Calculations on TiCuGaGe (space group P4/nmm, no. 129) with DFT-r2SCAN yield an atomic volume of 14.8 Å³ per atom. With r2SCAN+U+rVV10, we obtain for C12H18Mn3N4O18 (space group P-1, no. 2) an atomic volume of 9.2 Å³ per atom. With DFT-r2SCAN, we obtain for RaLa2CoS5 (space group I4/mcm) an atomic volume of 24.6 Å³ per atom. With rev-vdW-DF2, we obtain for SrO3 (space group Aea2, no. 41) an atomic volume of 14.3 Å³ per atom. With DFT-PBEsol, we obtain for Zr3Co3Zn2Hg (space group Amm2) (Amm2 order with 33% unlike pairs) an atomic volume of 15.5 Å³ per atom. With DFT-PBEsol, we obtain for Sc2InGaN4 (space group P4mm, no. 99) an atomic volume of 11.1 Å³ per atom. Calculations on Sm2Pt6P3 (space group I4_1/amd, no. 141) with DFT-r2SCAN yield an atomic volume of 17.5 Å³ per atom. Calculations on hexagonal InGaO3 (space group P63/mmc) with MS2 yield an atomic volume of 11.6 Å³ per atom. When it is measured, the volume is 11.42 Å³/atom (diffraction). With PET-OMAD-S (machine-learned potential), we obtain for calcium dicarbide (space group P-1, no. 2) an atomic volume of 15.5 Å³ per atom. Measurements on it find a volume of 16.32 Å³/atom (diffraction). With DFT-r2SCAN, we obtain for Ga2AsTe (space group R-3m) an atomic volume of 21.7 Å³ per atom. With DFT-HSE06, we obtain for Fr2TeCl6 (space group Fm-3m, no. 225) (+0.8% biaxial strain in the (110) plane) an atomic volume of 36.1 Å³ per atom. With DFT-r2SCAN, we obtain for Li4Hf3S8 (space group R-3m, no. 166) an atomic volume of 20.1 Å³ per atom. With SevenNet-0 (machine-learned potential), we obtain for Cr3Au (space group Pm-3n, no. 223) an atomic volume of 13.6 Å³ per atom. Calculations on Ba2AgCd4Al3 (space group P-4m2, no. 115) with MACE-MPA-0 (machine-learned potential) yield an atomic volume of 26.7 Å³ per atom. With r2SCAN+U, we obtain for Cu2CdB2O6 (space group P2_1/c, no. 14) an atomic volume of 11.0 Å³ per atom. Measurements on it find a volume of 10.79 Å³/atom (diffraction). Calculations on Ca6AuN3 (space group P2_1/m, no. 11) with DFT-r2SCAN yield an atomic volume of 20.7 Å³ per atom. Calculations on Ba3Te4O11 (space group P-1, no. 2) with r2SCAN+rVV10 yield an atomic volume of 18.1 Å³ per atom. When it is measured, the volume is 18.23 Å³/atom (diffraction). With PET-OMat-S (machine-learned potential), we obtain for MgZr (space group P-3m1) an atomic volume of 23.3 Å³ per atom. Calculations on Pb4SnSTe4 (space group R-3m, no. 166) with PET-OMAD-S (machine-learned potential) yield an atomic volume of 31.3 Å³ per atom. Calculations on Sc3Bi2 (space group R-3m, no. 166) with DFT-r2SCAN yield an atomic volume of 27.2 Å³ per atom. Calculations on Rb2CaHgBr6 (space group P2_1/c, no. 14) with r2SCAN+rVV10 yield an atomic volume of 33.2 Å³ per atom. Calculations on La2Rh3PtSi4 (space group P-4m2, no. 115) with DFT-r2SCAN yield an atomic volume of 17.7 Å³ per atom. With DFT-PBEsol, we obtain for Zr4MoSi3 (space group I4/mcm, no. 140) an atomic volume of 17.7 Å³ per atom. With r2SCAN+rVV10, we obtain for SrGdCuSe3 (space group Pnma) an atomic volume of 24.5 Å³ per atom. With DFT-r2SCAN, we obtain for K2VI3F (space group Immm) an atomic volume of 32.1 Å³ per atom. Calculations on YbThGe2O7 (space group C2, no. 5) with DFT-r2SCAN yield an atomic volume of 14.8 Å³ per atom. With HSE03, we obtain for Cs2AgSnBr5Cl (space group I4mm) an atomic volume of 34.4 Å³ per atom. Calculations on LiSb3O4Cl2 (space group Amm2, no. 38) (+3% biaxial strain in the (100) plane) with r2SCAN+rVV10 yield an atomic volume of 17.1 Å³ per atom. With DFT-r2SCAN, we obtain for Cu3AgGa2Al2Te8 (space group C2, no. 5) an atomic volume of 28.1 Å³ per atom. With DFT-r2SCAN, we obtain for FeTi3S6 (space group P-31c, no. 163) an atomic volume of 18.0 Å³ per atom. With DFT-PBEsol, we obtain for Ba2ZrTiO6 (space group Fm-3m, no. 225) an atomic volume of 13.5 Å³ per atom. With r2SCAN+rVV10, we obtain for Se2S (space group P1, no. 1) an atomic volume of 29.4 Å³ per atom.